{"compound": "Sr2Nb2O7 (strontium pyroniobate)", "space_group": "#12", "method": "HSE", "calculated minimum direct energy gap [eV]": 5.78, "expt.": "Sr2Nb2O7 (Cmc21): optical gap 3.87 eV (at an unstated temperature, by diffuse reflectance, on a powder)"}
{"compound": "Sr5Mn5O13", "space_group": "#83", "method": "HSE", "calculated minimum direct energy gap [eV]": 2.01}
{"compound": "Ba3CrO6", "space_group": "Cmc21", "method": "HSE", "calculated minimum direct energy gap [eV]": 1.87, "calculated band gap with SOC [eV]": 1.86}
{"compound": "Cu3B2P2O9(HPO4)(OH)2", "space_group": "#9", "method": "HSE", "calculated minimum direct energy gap [eV]": 3.77}
{"compound": "Na3AuS2", "space_group": "R-3c", "method": "GW (G0W0@r2SCAN)", "calculated minimum direct energy gap [eV]": 4.83, "quasiparticle renormalization factor Z at the VBM": 0.76, "CBM quasiparticle weight Z": 0.81, "calculated band gap with SOC [eV]": 4.28, "calculated direct band gap with SOC [eV]": 4.72}
{"compound": "In4SiSb2Te", "space_group": "#121", "method": "HSE", "calculated minimum direct energy gap [eV]": 0.69, "calculated band gap with SOC [eV]": 0.47}
{"compound": "Rb2MoO4 (dirubidium molybdate)", "space_group": "#12", "method": "r²SCAN", "calculated minimum direct energy gap [eV]": 5.02}
{"compound": "AgPd2F5", "space_group": "C2/m", "method": "HSE", "calculated minimum direct energy gap [eV]": 2.36}
{"compound": "Cs2FeSnBr6", "space_group": "#71", "method": "HSE", "calculated minimum direct energy gap [eV]": 2.75, "calculated band gap with SOC [eV]": 2.59}
{"compound": "K3SmTb2O6", "space_group": "#12", "method": "HSE", "remark": "4f levels left out", "calculated minimum direct energy gap [eV]": 5.51}
{"compound": "CaCu3Sn4O12", "space_group": "Im-3", "method": "HSE", "calculated minimum direct energy gap [eV]": 3.16, "calculated band gap with SOC [eV]": 3.15}
{"compound": "β-B2O3", "space_group": "Cmc21", "method": "HSE", "calculated minimum direct energy gap [eV]": 10.89}